{"compound": "TiTaVO6", "space_group": "P42nm", "method": "PBE", "largest site-resolved magnetic moment [μB]": 1.34, "μ_0M_s [T]": 0.24, "absolute DOS spin polarization at E_F [%]": 100, "magnetic energy difference ΔE = E_other − E_FM (lowest-energy other order) [meV per magnetic atom]": 19}
{"compound": "Pt2SiSr", "space_group": "Cmcm", "method": "PBE", "atomic volume [Å3/atom]": 21}
{"compound": "MgY", "space_group": "Pm-3m", "system": "with the lattice vectors of YZn", "method": "PBEsol", "remark": "without LO-TO splitting", "highest-frequency Γ mode without LO–TO splitting [cm-1]": 288}
{"compound": "Ag3BrTe", "space_group": "R32", "method": "r2SCAN+rVV10", "atomic volume [Å3/atom]": 27}
{"compound": "F6HfHg3Te2", "space_group": "P-3m1", "method": "optB86b-vdW", "theoretical density [g/cm3]": 7.12, "decomposition energy (negative if stable) [meV per atom]": 22}
{"compound": "OZn", "space_group": "F-43m", "system": "uniaxial strain ε = -3% along [111]", "method": "PBEsol", "unit-cell parameter a [Å]": 4.534, "theoretical density [g/cm3]": 5.804, "⟨d_NN⟩ [Å]": 1.964, "minimum first-shell coordination distance d_min of O [Å]": 1.964, "longest O bond length in the first coordination shell [Å]": 1.964, "mean strain normal to the load axis [%]": 0.933, "measured": "unstrained OZn (zinc-blende, F-43m): a = 4.47 Å; unstrained OZn (zincite, P63mc): density = 5.6 g/cm³ (synthetic)"}
{"compound": "Hg5MoSe2", "space_group": "P-3m1", "method": "r2SCAN+rVV10", "atomic volume [Å3/atom]": 24}
{"compound": "Ba2Si3Zn", "space_group": "Imm2", "method": "r2SCAN+rVV10", "atomic volume [Å3/atom]": 26}
{"compound": "As2BaCo2", "space_group": "I4/mmm", "method": "r2SCAN+rVV10", "calculated bandgap energy [eV]": 0.0, "measured": "band gap = 0 eV (a metal, no gap)"}
{"compound": "Ba3Cu2F4S2", "space_group": "I4/mmm", "method": "r2SCAN", "theoretical density [g/cm3]": 5.34, "decomposition energy (negative if stable) [meV per atom]": 11, "atomization energy per atom [eV per atom]": 4.91}
{"compound": "Al2Cs2O7Sb2", "space_group": "P-3m1", "method": "PET-OMat-S+D3(BJ) (machine-learned potential)", "atomic volume [Å3/atom]": 20}
{"compound": "Tl4Fe3Cl12", "space_group": "I4/mmm", "method": "r2SCAN+U+rVV10 fit to orders, Monte Carlo", "T_N from exchange constants fitted to spin-configuration energies [K]": 383}